revTPSS gives BGO (BGO) an atomic volume of 15.5 Å³ per atom. In the lab, it shows a volume of 15.22 Å³/atom (diffraction).
r2SCAN+rVV10 gives BiIn2Se4 in Imma an interband contribution to ε<sub>2</sub> at 3 eV of 11 and an interband contribution to ε<sub>2</sub> at 5 eV of 8.9.
r²SCAN gives La2Ge3Si in Imm2 a ⟨q<sub>Bader</sub>⟩(La) of 1.48 e, a ⟨q<sub>Bader</sub>⟩(Ge) of -0.79 e and a ⟨q<sub>Bader</sub>⟩(Si) of -0.59 e.
r²SCAN predicts that the Ca-Au-Al compound Ca<sub>4</sub>Au<sub>3</sub>Al in Pmm2 has a V<sub>zz</sub>(Al) of 2.18 ×10²¹ V/m², an EFG asymmetry parameter η at the Al site of 0.04, an absolute value of eQV_zz/h at the aluminum nucleus of 7.74 MHz and a highest Al NQR frequency of 2.32 MHz.
HSE06 predicts that KPb<sub>2</sub>NpBr<sub>8</sub> (potassium lead neptunium bromide) in P2/m has a theoretical band-gap energy of 3.11 eV.
HSE06 predicts that RbTlCuBr<sub>4</sub> (rubidium thallium copper bromide) in P-1 has a theoretical min. direct gap of 1.67 eV and a bandgap calculated with spin–orbit coupling (SOC) of 1.51 eV.
r2SCAN+rVV10 gives v<sub>W</sub><sup>×</sup> in 3R-tungsten diselenide in R3m (W-rich) an energy of formation of 5.44 eV.
r²SCAN gives titanium oxysulfate (TiO(SO<sub>4</sub>)) in Pnma an atomic volume of 13.7 Å³ per atom. When TiO(SO4) (Pnma) is measured, the volume is 12.95 Å³/atom (298 K, diffraction).
Boltzmann equation in r2SCAN predicts that Mo2O3 in R-3c has an off-diagonal fraction κ<sub>OD</sub>/κ<sub>L</sub> at 300 K (BTE, r2SCAN) of 0.50 % and a mode-averaged phonon linewidth normalized by frequency at 300 K with the r2SCAN meta-GGA of 0.5 %.
r2SCANh predicts that thortveitite-type scandium pyrogermanate has a theoretical width of the largest electronic gap close to E<sub>F</sub> of 6.099 eV and a theoretical ε(lowest unoccupied) − ε(highest occupied) of 6.099 eV.
r2SCAN+rVV10 predicts that melt-quenched amorphous C<sub>0.51</sub>H<sub>0.49</sub> (1.626 g/cc) (remark: a learned potential made the glass; this method failed its lab check; its conductivities tend to be low) has a diffuson thermal conductivity (Allen-Feldman) at 300 K of 0.826 W m-1 K-1 and a thermal diffusivity at 300 K of 0.453 mm²/s.
r²SCAN predicts that Ti<sub>4</sub>GeB<sub>4</sub>N(10-16) in P6<sub>3</sub>/mmc has a γ<sub>surf</sub> of 2.45 J/m^2.